At the r2SCAN with HSE06 band edges level, N on Al's site in GaAl2N3 in Cm (site 2a at 0.67 0 0.33) (remark: further charges may be stable) shows a (+/2+) CTL above the VBM of 0.98 eV, a (+/2+) CTL below the CBM of 3.71 eV, a (0/+) CTL above the VBM of 2.30 eV, a (0/+) CTL below the CBM of 2.38 eV, a (-/0) CTL above the VBM of 2.62 eV and a (-/0) CTL below the CBM of 2.06 eV.
According to r2SCAN+rVV10, RbSbOF4 in P4/m has a formation energy of -2.6 eV per atom.
According to DFT-r2SCAN, Pt2AgAu in P2/m, no. 10 (+2% biaxial strain in the (001) plane, other dimensions held) (remark: without LO-TO splitting) has an ω_max(Γ) of 174 cm-1.
According to DFT-r2SCAN, Mg6CuIn2 in P-62m, no. 189 has a ρ × λ (worst axis) of 15.8 ×10⁻¹⁶ Ω m².
According to r2SCAN+U, NiSc2NpO8 in C2/m, no. 12 has a mean Bader basin volume V_Bader of Ni of 8.4 Å^3, a mean Bader basin volume V_Bader of Sc of 8.6 Å^3, a mean Bader basin volume V_Bader of Np of 13.1 Å^3 and a mean Bader basin volume V_Bader of O of 13.3 Å^3.
At the DFT-r2SCAN level, Sc5SnS4 in I4/m, no. 87 shows a density of states at the Fermi energy of 0.44 per eV per atom.
According to DFT-r2SCAN, MnP-type nickel monosilicide has a plasma frequency of 5.43 eV, an RMS Fermi velocity of 7.45 ×10⁵ m/s, a ρλ of 12.8 ×10⁻¹⁶ Ω m², a minimum plasma energy ħω_p of 5.06 eV, a highest plasma frequency ωp in any direction of 5.71 eV and a figure of merit ρλ along the optimal transport axis of 10.9 ×10⁻¹⁶ Ω m². When NiSi (Pnma) is measured, the plasma energy is 3.8 eV (Drude fit to optical constants).
At the DFT-r2SCAN level, Ni3RhPt2 in P4/mmm, no. 123 shows a mean Bader charge on nickel atoms of 0.35 e, a mean Bader charge on rhodium atoms of -0.20 e and a mean Bader charge on platinum atoms of -0.43 e.
At the r2SCAN + SOC level, Ba2V2OSe2F2 in I4/mmm, no. 139 shows a MCA constant of 0.13 MJ/m³ and an E_MCA of 0.072 meV per magnetic atom.
At the DFT-r2SCAN level, HoPtGa in Pnma, no. 62 shows a real part ε1 of the complex permittivity for 633 nm light of -2.1 and an ε″(633 nm) of 13.
According to DFT-HSE06, S on N's site next to interstitial F in wurtzite GaN in P63mc (remark: the host may rearrange around S_N–F_i(+2); F_i can rearrange into a lower defect) has an Eb for S_N⁺ + F_i⁺ → (S_N–F_i)²⁺ (> 0 is attractive) of 0.09 eV.
According to DFT-r2SCAN, Mg8Pd2In in C2/m has a R(450 nm) of 75 %, a R(550 nm) of 77 %, a R(633 nm) of 77 % and a R(650 nm) of 77 %.
At the DFT-r2SCAN level, Cr5Mn6Al in Cmmm, no. 65 shows an atomic volume of 14 Å3/atom.
At the r2SCAN+rVV10 level, La4AlSbN in Cmcm, no. 63 shows a bulk modulus of 59.4 GPa.
At the isotropic Eliashberg theory in r2SCAN level, ScAg5 in P-62m, no. 189 shows a r2SCAN superconducting transition temperature from isotropic Eliashberg theory including any spin-orbit correction of 0.0 K.
According to DFT-r2SCAN, perovskite-type CeRh3B has a wavelength of the reflectance dip of 530 nm and a reflectance at the dip of 51 %.